Q: What does r2SCAN+rVV10 give for NaSnP [P63mc]?
A: The theoretical energy band gap is 0.8 eV.
In the lab, it shows a band gap of 0.95 eV (powder, diffuse reflectance).

Q: What does DFT (r2SCAN) give for KAgO2 [No. 63] (remark: the crystal is unstable)?
A: The reaction energy for O2 evolution is 0.90 eV per molecule.

Task: estimate the DFT-PBEsol result for antifluorite K2O [Fm-3m].
Answer: polycrystalline shear modulus in the Voigt-Reuss-Hill approximation 14.18 GPa, Young's modulus (Voigt–Reuss–Hill average) 36.94 GPa, C11 67.43 GPa, C12 12.98 GPa and C44 8.88 GPa

Task: estimate the DFT (r2SCAN) result for 1T-Li2MnO2.
Answer: ΔHf -1.9 eV/atom

Q: What does DFT-PBEsol give for Na2SrZn [P4mm]?
A: The electron-phonon-coupling-weighted log-average phonon energy is 7.3 meV and the electron–phonon coupling constant times mean square phonon energy is 22 meV².

Q: What does DFT-PBEsol give for YbNiGeH [No. 129]?
A: The density is 9.42 g/cm^3 and the density of states at the Fermi energy is 0.69 per eV per atom.

Q: What does DFT-PBEsol give for Zn3NSb [Pm-3m]?
A: The DOS within ~0.2 eV of EF is 0.246 states/eV per atom.

Task: estimate the DFT-PBEsol result for layered LiCoO2 [R-3m].
Answer: frequency of the lowest Γ-point optical mode (negative values denote imaginary frequencies) 246.9 1/cm, average lattice thermal conductivity at room temperature 29.13 W/m·K, κ_lat ⊥ c at room temperature 39.75 W/m·K, c-axis phonon thermal conductivity κph at room temperature 7.874 W/m·K and κl,avg (300 K, no isotope scattering) 29.64 W/m·K
In experiments on it, the thermal conductivity is 4 W/(m K) (polycrystal, 280 K, steady-state).